DFT results

| Compound | Symmetry | System | Theory | Remark | Volume [Å³/atom] | expt. |
|---|---|---|---|---|---|---|
| ZrS3 | No. 11 | +1.5% uniaxial strain parallel to [010] | GFN1-xTB (tight binding) | doubtful: it relaxed to a cell whose proportions differ from the given one's by over 8% | 19.0 | - |
| cotunnite (PbCl2) | - | - | PET-OMAD-S (machine-learned potential) | - | 25.6 | volume = 25.91 Å³/atom (diffraction) |
| Sm(IO3)3 | No. 14 | - | r2SCAN | - | 15.8 | - |
| AgNCO | No. 11 | at 4.5 GPa | SevenNet-l3i5+D3(BJ) (machine-learned potential) | - | 12.6 | AgNCO (P21/m) at ambient pressure: volume = 14.89 Å³/atom (diffraction) |
| Ba5Ga5Si | No. 187 | - | r2SCAN | - | 30.1 | - |
| BeHg3S4 | P-43m | - | TM | - | 22.3 | - |
| FrK2F3 | No. 164 | +2.4% uniaxial strain parallel to [0001] | r2SCAN | - | 22.2 | - |
| Ca2SnO4 | I4/mmm | - | rigid-ion Morse (force field) | - | 13.7 | Ca2SnO4 (Pbam): volume = 13.02 Å³/atom (diffraction) |
| BiInSn2Te4 | I-4m2 | - | r²SCAN+rVV10 | - | 31.8 | - |
| IrCuMg4 | No. 123 | - | r²SCAN+rVV10 | - | 19.9 | - |
| AgN2Br | No. 38 | - | r²SCAN+rVV10 | - | 24.4 | - |
| V4ZnCuC2 | No. 187 | - | WC | - | 11.5 | - |